DFT results

crystal & space group & case & functional & remark & result & experiment \\
\hline
γ-dicalcium silicate & - & missing Ca atom, Wyckoff site 4a, x = 0, y = 0, z = 0 & r2SCAN with HSE06 band edges & further charges may be stable & no-phonon line energy for electron trapping by the defect in charge state -1 3.53 eV; Franck–Condon shift for electron capture at charge -1 1.16 eV; ⟨ħω⟩ (e⁻ capture, initial q = -1) 70 meV; lower bound to the Huang-Rhys S factor for electron capture at a centre in charge state -1 16.6; classical electron capture barrier for charge state -1 1.20 eV; free-to-bound emission peak (radiative electron capture, initial q = -1) 2.36 eV & - \\
CoSb2F8 & C2/m & - & r2SCAN+U+rVV10 shifted to the HSE06 gap & - & zero-frequency electronic refractive index 1.61; clamped-ion dielectric permittivity ε(∞) 2.58; index of refraction n for 589 nm light 1.63; birefringence Δn at long wavelengths 0.068; optical birefringence at 589 nm 0.075; Abbe no. 34 & - \\
cotunnite-type calcium fluoride & - & missing Ca atom & HSE06 & - & (-/0) CTL above the VBM 1.04 eV; (-/0) CTL below the CBM 8.98 eV; (2-/-) CTL above the VBM 1.78 eV; (2-/-) CTL below the CBM 8.24 eV & - \\
Ba2Zr7O16 & R-3 & - & r2SCAN+rVV10 & - & magnetic moment 0.00 μB per atom & - \\
Rb2Hg2PdCl8 & C2/m & - & r2SCAN + SOC & The holes are so heavy that they may hop rather than move in bands, which the calculation assumes & relaxation-time-normalized electrical conductivity of the undoped crystal along its most conductive axis at 900 K 0.00028 ×10¹⁸ per Ω m s; second-highest principal conductivity over scattering time at 900 K without doping 1e-05 ×10¹⁸ per Ω m s; undoped electrical conductivity over relaxation time along the third principal axis at 900 K 7.2e-06 ×10¹⁸ per Ω m s & - \\
Hf2FePtSb2 & I-42d & 300 K & r2SCAN & - & wavenumber below which modes carry 50% of the heat in a polycrystal with 100 nm grains 70 cm^-1; wavenumber below which modes carry 90% of the heat in a polycrystal with 100 nm grains 146 cm^-1 & - \\
Cs2NaInF6 & Fm-3m & - & r2SCAN & - & √⟨u²⟩ per Cartesian component for Cs at 298 K 0.118 Å; √⟨u²⟩ per Cartesian component for Na at 298 K 0.119 Å; √⟨u²⟩ per Cartesian component for In at 298 K 0.091 Å; √⟨u²⟩ per Cartesian component for F at 298 K 0.129 Å & - \\
Cd4MnTe5 & I-4 & - & r2SCAN+rVV10 & - & me* (∥ ab) 0.16 mₑ; me* along c 0.17 mₑ & - \\
BaZnAl3 (100) surface & I-4m2 & thickness t = 6.7 Å & PBEsol & - & DOS near EF (about ±0.2 eV) 0.679 states/eV per atom & - \\
CaPd6In6 & Immm & - & r2SCAN & - & interband ε2 at 3 eV 10; interband ε2 at 5 eV 5.6 & - \\
Ta11Al4 & P2/m & - & r2SCAN & - & average volume per atom 17.3 Å3/atom & - \\
CuSbS3 & R-3 & S interstitial, growth conditions giving the lowest defect formation energy & r2SCAN+rVV10 with HSE06 band edges & further charges may be stable & formation energy in the 0 charge state with the Fermi level at the valence band maximum 1.28 eV; formation energy in the -1 charge state with the Fermi level at the valence band maximum 2.45 eV; formation energy in the -2 charge state with the Fermi level at the valence band maximum 3.79 eV & - \\
HfFeNiAl & F-43m & - & r2SCAN & - & ωp 3.66 eV; Fermi velocity vF (rms) 4.11 ×10⁵ m/s; product of electrical resistivity ρ and carrier mean free path λ 15.5 ×10⁻¹⁶ Ω m² & - \\
β-gallium(II) sulfide & P63/mmc & Pb replacing Ga, with 6.25% lead & r2SCAN+rVV10 & - & theoretical largest gap near EF 0.856 eV; theoretical E_gap (HOMO-LUMO) 0.000 eV & undoped GaS (beta polytype, hexagonal, P63/mmc): band gap 2.59 eV (77 K) \\
MgTi2In2 & P4/mbm & - & r2SCAN & - & volume scaling exponent of the magnetic moment 1.89 & - \\
La3Y2Sn3 & P63/mcm & - & r2SCAN & - & magnetic Curie temperature 242 K; mean-field ordering temperature 333 K; Curie–Weiss temperature 320 K; width of the magnon spectrum 684 meV & - \\
InBrF2 & C2/m & - & r2SCAN+rVV10 & - & E_hull 66 meV/atom; cohesion energy 3.64 eV/atom; calculated density 4.68 g/cc & - \\
Y2GeWO8 & I-4 & - & r2SCAN & - & me* (∥ ab) 1.9 mₑ & - \\
Mg2ZrSnO6 & R3 & - & r2SCAN & signs depend on the cell's orientation & ionic Pockels coefficient r33 2.57 pm/V; ionic Pockels coefficient r13 -1.85 pm/V; ionic Pockels coefficient r22 -0.66 pm/V; ionic Pockels coefficient r11 0.35 pm/V; ionic Pockels coefficient r41 0.38 pm/V; ionic Pockels coefficient r51 0.39 pm/V & - \\
amorphous Ti33.33O66.67 & - & Fe in an interstitial position, average over sites & HSE06 & this method missed its lab check; a learned potential made the glass; only 2 of 6 sites gave a value & unrelaxed charge transition level from E_VBM, +3 → +4 in the +3 geometry -0.14 eV; energy separation from the vertical +3 → +4 level up to the conduction band edge 4.41 eV & - \\
AgOsOCl4 & P-1 & Mössbauer hyperfine parameters of 189Os & r2SCAN+rVV10 & - & mean isomer shift δ (vs. ¹⁸⁹Ir source) 0.26 mm/s & - \\
Tl2GeAs2Te6 & P-3 & - & r2SCAN+rVV10 & - & zz component of the As electric-field-gradient tensor in its principal axis system -11.3 ×10²¹ V/m²; As quadrupolar asymmetry parameter ηQ 0.00; unsigned quadrupole coupling constant (QCC) of As 84.8 MHz; frequency of the uppermost As NQR line 42.4 MHz; zz component of the Te electric-field-gradient tensor in its principal axis system 49.0 ×10²¹ V/m²; Te quadrupolar asymmetry parameter ηQ 0.94 & - \\
Cr3Rh2N & P4132 & - & r2SCAN & - & enthalpy of formation -0.23 eV/atom & - \\
PdSn4 (110) surface & Ccce & top layer Sn, then Sn and Pd & r2SCAN & - & isotropic surface stress f (tensile positive) -0.1 N/m & - \\